First-principles data

When SrAuSb in P63/mmc is calculated with PET-OMAD-S (machine-learned potential), the elastic stiffness constant C44 is 24.73 GPa, the ν_VRH is 0.258, the longitudinal wave velocity of the polycrystalline aggregate is 3.379 km s⁻¹, the polycrystalline transverse sound velocity is 1.931 km s⁻¹ and the Debye temperature from elastic wave velocities is 212.3 K.
We ran DFT (r2SCAN) on lithium fluoride (LiF) in P63/mmc and found that its density ρ is 2.70 g/cm^3 and its cohesive energy is 4.35 eV/atom. In the lab, LiF (Fm-3m) shows a density of 2.635 g/cm³ (298 K) and a cohesive energy of 4.45 eV per atom (from formation heats).
We ran r2SCAN+U on RbMnCl4 in P21/c and found that its density ρ is 2.71 g/cm^3 and its E_compound − E_competing phases is 38 meV/atom.
When chalcopyrite lithium aluminum telluride is calculated with r2SCAN+rVV10, the density ρ is 4.05 g/cm^3, the E_compound − E_competing phases is -56 meV/atom and the cohesive energy is 3.42 eV/atom.
We ran DFT (r2SCAN) on hexagonal niobium diboride and found that its density of states within about 0.2 eV of the Fermi energy is 0.336 states/eV per atom, its average Fermi velocity is 8.428 10⁵ m/s, its directionally averaged bare plasma frequency is 8.620 eV, its basal-plane Drude plasma energy ħω_p is 8.482 eV, its ħω_p,c is 8.889 eV and its (ρλ)_avg over directions is 6.038 10⁻¹⁶ Ω m².
When rhombohedral lithium niobate in R3c is calculated with hybrid DFT (HSE06), the computed energy gap is 5.04 eV. Experiment gives LiNbO3 (R3c) a band gap of 4.0 eV (trigonal).
When D019 MoCo3 is calculated with DFT (r2SCAN), the ΔHf is 0.10 eV/atom. In experiments on it, the formation enthalpy is -21.2 kJ/mol (298 K, solid-electrolyte emf data).
When sodium hydrogen selenide (NaHSe) in P21/m is calculated with DFT (r2SCAN), the mean refractive index change per unit pressure is 25.79 10⁻³ per GPa, the maximum stress-optic coefficient is 84.36 per TPa and the max. AOFM for longitudinal acoustic waves is 28.7 10⁻¹⁵ s³/kg.
When rock salt barium sulfide (+2% biaxial strain in the (001) plane) is calculated with DFT (PBEsol), the density ρ is 4.268 g/cm^3, the mean distance to the closest neighbouring atom is 3.151 angstrom, the shortest S–neighbor distance in the first coordination shell is 3.151 angstrom, the distance from S to its farthest first-shell neighbor is 3.234 angstrom and the out-of-plane strain ε⊥ for the (001) orientation is -0.623 %. In the lab, unstrained BaS (Fm-3m) shows a density of 4.25 g/cm³ (given as specific gravity).
When LiTaPt2 in Cm is calculated with DFT (r2SCAN), the density ρ is 15.80 g/cm^3, the cohesive energy is 5.81 eV/atom and the density of states at the Fermi level is 0.47 per eV per atom.
We ran the Bethe-Salpeter equation (on r2SCAN's bands) on K2Sc2As2O7 in P-3m1 (gap: G0W0) and found that its BSE-calculated electron–hole binding energy of the lowest-lying spin-singlet exciton is 1.291 eV, its first bright exciton energy above S1 is 0.000 meV, its splitting between the lowest singlet and the first non-dark singlet is 0.000 meV, its first bright exciton's total oscillator strength is 4.59 per nm³, its polarization-maximized oscillator strength of the lowest bright excitonic transition is 6.9 per nm³ and its singlet–triplet exchange splitting of the lowest exciton is 933.6 meV.
When HB2O2 in Fdd2 is calculated with DFT (PBE), the net magnetic moment μ is 0.00 Bohr magnetons per atom.
When RbAsSe2 in C2/m is calculated with hybrid DFT (HSE06), the computed min. direct gap is 1.64 eV, the density ρ is 3.74 g/cm^3 and the E_compound − E_competing phases is 61 meV/atom.
We ran DFT (r2SCAN) on Mn6Zn2CN in P4/mmm and found that its density ρ is 6.45 g/cm^3, its E_compound − E_competing phases is -7 meV/atom, its cohesive energy is 3.72 eV/atom and its density of states at the Fermi level is 0.36 per eV per atom.
We ran PET-OMAD-S (machine-learned potential) on CdZn2O3 in I-4m2 (remark: without LO-TO splitting) and found that its highest optical phonon frequency at Γ is 504 cm-1.
When Ca3MgGe2 in Pn-3m is calculated with PET-OMAD-S (machine-learned potential), the arithmetic mean of the Voigt and Reuss shear moduli is 19.17 GPa, the Hill-averaged Young's modulus is 49.04 GPa, the highest Γ-point phonon frequency of the simulation cell is 231.4 cm-1, the ΔH_mix relative to Mg2Ge (Fm-3m) and Ca2Ge (Fm-3m) is 31.10 meV/atom, the ν_VRH is 0.279 and the longitudinal wave velocity of the polycrystalline aggregate is 4.689 km s⁻¹.